ZnInGaS4 (I-4) by r²SCAN => theoretical electronic band gap 2.46 eV
Ca6PN2Br3 (C2/m) by HSE06 => theoretical minimum direct band gap 3.02 eV, theoretical band gap including spin-orbit coupling 3.02 eV
Tl3Ho2ScS6 (C2/m) by r2SCAN+rVV10 (remark: 4f levels left out) => energy above hull (E_hull) 6 meV/atom, ρ 6.66 g/cm3, formation enthalpy with spin-orbit coupling -1.656 eV/atom
Sc3In3TiS8 (R-3m) by r²SCAN => electronic density of states at the Fermi level N(E_F) 0.024 per eV per atom
wurtz-stannite AgCd2GaS4 by HSE06 => theoretical minimum direct band gap 2.22 eV, theoretical band gap including spin-orbit coupling 2.22 eV; vs experiment: optical gap 2.15 eV (orthorhombic, 300 K), band gap 2.28 eV (single crystal, 297 K, optical absorption edge)
Ba2Mg(BO3)2 (R-3m), holes by r2SCAN with spin–orbit coupling => S (900 K, doping 1e+18 cm⁻³) 735 μV K⁻¹, S (900 K, doping 1e+19 cm⁻³) 537 μV K⁻¹, S (900 K, doping 1e+20 cm⁻³) 341 μV K⁻¹, S (900 K, doping 1e+21 cm⁻³) 165 μV K⁻¹
HfCrMn (Imma) by r²SCAN => K_0 96 GPa
Co3Pt2Cu7 (P2/m) by r²SCAN => ΔH_f -0.02 eV/atom
Sr(OH)Br (C2/m) by r²SCAN => phonon contribution to the Helmholtz free energy (T = 50 K) 98 meV/atom, phonon contribution to the Helmholtz free energy (T = 100 K) 94 meV/atom, phonon contribution to the Helmholtz free energy (T = 200 K) 76 meV/atom, phonon contribution to the Helmholtz free energy (T = 298 K) 50 meV/atom, phonon contribution to the Helmholtz free energy (T = 600 K) -67 meV/atom, phonon contribution to the Helmholtz free energy (T = 1000 K) -275 meV/atom
CaLa2Ag9 (R-3m) by r²SCAN => CIELAB lightness L* 87, CIE a* -2, b* 7, C* 8
Zr3P (P4_2/n), (100)-oriented surface, outermost layer Zr, subsurface P by r²SCAN => shift of the outer Zr atoms toward the vacuum, relative to the slab midplane -0.18 Å
R-3m Bi2Te2Se (0001) covered by Fm-3m CaF2 (110), fit 2 by r2SCAN+rVV10 with HSE06 band edges => valence band offset (CaF2 relative to Bi2Te2Se) -3.32 eV, conduction band offset (CaF2 relative to Bi2Te2Se) 5.87 eV
CsPuCl6 (C2/m) by r2SCAN+rVV10 => energy above hull (E_hull) 67 meV/atom, cohesive energy 3.50 eV/atom, ρ 3.66 g/cm3, formation enthalpy with spin-orbit coupling -1.992 eV/atom
LiNiOF2 (P2_1/c) by r2SCAN+U => smallest oxygen–oxygen separation d_min 1.51 Å, shortest Li–F distance 1.82 Å, shortest Ni–F distance 1.98 Å
amorphous phosphorus-tellurium-selenium (13 at.% P, 76 at.% Te and 11 at.% Se) by r2SCAN with HSE06's shift (remark: a learned potential made the glass; this method failed a lab check: Tauc gap, between like materials) => theoretical E_Tauc 0.297 eV
CuAl2O4 (I4_1/amd) by r²SCAN => electron effective mass 2.50 m₀
C16H14NPS2 (Pc) by r2SCAN+rVV10 => conduction-band density-of-states effective mass 11 m₀, effective density of states in the conduction band at 300 K 9.3e+20 cm^-3, energy distance from the lowest conduction band to the next 0.00 eV, effective mass of holes 25 m₀, m_dh* 12 m₀, effective DOS N_v (T = 300 K) 1.1e+21 cm^-3
Cd2ZnO3 (Imm2), Zn-site Al, in the growth that favours it most by r2SCAN with HSE06 band edges (remark: further charges may be stable; Its formation energy is below zero at every Fermi level, so either the crystal takes up this defect in bulk, or a competing phase that would limit it isn't listed) => energy of defect formation with the Fermi level at the gap centre -1.45 eV
Sc3PtCu2In3 (P-62m) by r²SCAN => real part of the dielectric function at 633 nm -3.0, imaginary permittivity ε″ at 633 nm 23
La2MgGe2 (P4/mbm) by r²SCAN (remark: metallic, and in good metals electrons carry most of the heat) => Pugh's ductility index (B/G) 1.43, longitudinal elastic wave velocity (v_l) 4.66 km s⁻¹, shear wave velocity 2.80 km s⁻¹, mean acoustic wave velocity 3.10 km s⁻¹, Θ_D 311 K, minimum lattice contribution to the thermal conductivity 0.65 W m⁻¹ K⁻¹
CdZn4Te4Se (Imm2), Te on Se's site, in the growth that favours it most by r2SCAN+rVV10 with HSE06 band edges => energy of defect formation with the Fermi level at the gap centre -0.03 eV
NaRbSe (P4/nmm) by PBEsol => ΔH_f -0.83 eV/atom
SnTe2 (P-3m1) by Boltzmann equation in r2SCAN+rVV10 (remark: relaxed again to a c axis 13% longer than its try's) => off-diagonal share of the lattice thermal conductivity at 300 K from r2SCAN Boltzmann transport 2.82 %, mean relative phonon linewidth at 300 K (BTE, r2SCAN) 3.14 %
Sr5Zn6 (Cmmm) by r²SCAN => real part of the dielectric function at 633 nm -9.7, imaginary permittivity ε″ at 633 nm 8.6